Formula  Space group  Theory  Bulk modulus [GPa]  observed
In₃ZnSr₂  Cm  r²SCAN  41  -
Lu₃As₂Bi  P3̄m1  MACE-MPA-0 (machine-learned potential)  69  -
ScNiGa5  P4/mmm  r²SCAN  98  -
Cr3Ge  Pm-3n  r²SCAN  74  -
LaHTe  P6̄m2  r²SCAN  64  -
Zn(NO₃)₂·2H₂O  P2₁/c  r2SCAN+rVV10  32  -
In3O4  Fd-3m  r2SCAN+rVV10  147  -
α-Sr₃P₂O₈  R3̄m  BEEF-vdW  76  bulk modulus = 89.5 GPa (powder, room-temperature synchrotron XRD in multianvil press to 20 GPa)
Al₃Zn₂IrY₃  P6̄2m  PET-OMat-S (machine-learned potential)  81  -
AgIn3As2Se2  P-4m2  r²SCAN  54  -
FeMn₃As₄  P2/m  r²SCAN  82  -
In₄CuSbS₈  R3m  r²SCAN  71  -